Computed values

TaMo2 (space group P-3m1) | r2SCAN meta-GGA (remark: without LO-TO splitting) | highest-frequency Γ mode without LO–TO splitting: 231 cm⁻¹
CoNiGeSi (space group P4mm) | DFT (PBEsol) (remark: without LO-TO splitting) | highest-frequency Γ mode without LO–TO splitting: 374 cm⁻¹
NaInGeF6 (space group F-43m) | DFT (PBEsol) (remark: without LO-TO splitting) | highest-frequency Γ mode without LO–TO splitting: 589 cm⁻¹
rock salt MgS | DFT (PBEsol) (remark: without LO-TO splitting) | highest-frequency Γ mode without LO–TO splitting: 246 cm⁻¹; vs measured: highest zone-centre phonon 240 cm⁻¹ (infrared spectroscopy)